{"compound": "Ruddlesden-Popper strontium orthotitanate", "space_group": "I4/mmm, no. 139", "method": "mBEEF", "volume [Å³/atom]": 13.8, "measured": "volume 13.58 Å³/atom (diffraction)"}